Experimental results

composition & method & conventional cell volume \\
\hline
CoH15PdN5Cl5 (Pna21, 108 atoms per cell, diffraction) & experiment & 1227 Å³, or 11.36 Å³ per atom \\
CrCu13Ge3S16 (P-43n, Z = 2, 293 K, diffraction) & experiment & 1175 Å³, or 17.80 Å³ per atom \\
GeO2 (trigonal, C8 type, P3121, 9 atoms per cell) & experiment & 121.7 Å³, or 13.52 Å³ per atom \\
Sr2AuN (Cmcm, 16 atoms per cell, diffraction) & experiment & 377.7 Å³, or 23.61 Å³ per atom \\
GdBO3 (R32, hexagonal axes, Z = 18, diffraction) & experiment & 1018 Å³, or 11.32 Å³ per atom \\
ScSb (NaCl type, Fm-3m, Z = 4) & experiment & 201.1 Å³, or 25.14 Å³ per atom \\
Rb2NaAl3F12 (P21/m, 36 atoms per cell, diffraction) & experiment & 488.6 Å³, or 13.57 Å³ per atom \\
LiBH4O4 (Pbca, 80 atoms per cell, 120 K, diffraction) & experiment & 620.6 Å³, or 7.76 Å³ per atom \\